Values from experiment

Experiment gives YBO3 (Cmcm, 60 atoms per cell, diffraction) a volume of the conventional unit cell of 653.5 Å³. Experiment gives AuSe (C2/m, 8 atoms per cell, diffraction) a volume of the conventional unit cell of 184.2 Å³. Experiments find that Na2MnGe2Se6 (I4/mcm, 44 atoms per cell, 153 K, diffraction) has a volume of the conventional unit cell of 1152 Å³. Experiment gives RuB2 (orthorhombic layered, puckered boron honeycomb, Pmmn, 6 atoms per cell, powder x-ray diffraction) a volume of the conventional unit cell of 53.84 Å³.